compound, symmetry, functional, remark, result, experimental value
cadmium manganese chloride CdMn₃Cl₈, No. 166, HSE06, -, computed band gap 4.5 eV, -
potassium nickel telluride KNi₂Te₂, No. 139, LDA, -, lowest optical phonon at the zone centre (negative if imaginary) 18.33 cm⁻¹, -
lithium lanthanum platinum oxide LiLa₂PtO₆, No. 14, r²SCAN, -, site moments (Pt) 0.31 μB, -
cesium lanthanum zinc telluride CsLaZnTe₃, No. 63, r2SCAN+rVV10, -, quadrupole coupling size (La) 17.3 MHz; highest NQR line (La) 3.70 MHz; field gradient Vzz (Zn) -3.46 ×10²¹ V/m²; field gradient's asymmetry (Zn) 0.32; quadrupole coupling size (Zn) 10.2 MHz; highest NQR line (Zn) 3.00 MHz, -
cesium thallium silver bromide Cs₂TlAgBr₆, No. 225, r2SCAN0, -, computed least direct gap 1.03 eV, band gap 0.95 eV
lead tin chloride Pb₂SnCl₈, No. 12, r2SCAN+rVV10, -, "electrons per atom (filled shells, Cl 3p) 5.4; band centre from the valence band top (filled shells, Cl 3p) -1.49 eV", -
CsPF6, R-3m, r²SCAN, -, formation energy -3.0 eV per atom, CsPF6 (Fm-3m): formation enthalpy -2379 kJ/mol (298 K)
YHfTaB6, P6mm, r²SCAN, -, bulk modulus 239 GPa, -
C1 Si1 W2, No. 44, AM05, -, density of states within about 0.4 eV of the Fermi level 0.284 states/eV per atom, -
TaAu intermetallic, No. 67, r2SCAN+rVV10, -, density of states within about 0.2 eV of the Fermi level 0.669 states/eV per atom; mean Fermi velocity 5.050 10⁵ m/s, -
Mg₆RhAg₅ intermetallic, No. 71, r²SCAN, -, plasma frequency 6.28 eV; rms Fermi velocity 8.91 ×10⁵ m/s; resistivity times mean free path 11.7 ×10⁻¹⁶ Ω m²; lowest plasma frequency 5.65 eV; highest plasma frequency 6.68 eV; resistivity times mean free path along best axis 10.4 ×10⁻¹⁶ Ω m², -
strontium gold silicide SrAuSi, No. 187, r²SCAN, -, formation energy -0.7 eV per atom, -
SiO₂(101) [P4₁2₁2] on a rhombohedral ZnSnF₆(011̄2) substrate, -, r2SCAN+rVV10, -, shortest distance across 1.58 Å, -
Ge1 O1 Se1, No. 5, r2SCAN+rVV10, -, bulk modulus 20 GPa, -
Pt2Si, Fm-3m, optB86b-vdW, without LO-TO splitting, highest zone-center phonon 324 cm⁻¹, -
ZrNi₂Ga₂ intermetallic, No. 129, r²SCAN, -, absorption of a small sphere in water (400 to 700 nm) 17 μm²/μm³; absorption of a small sphere in water (700 to 1350 nm) 6.4 μm²/μm³, -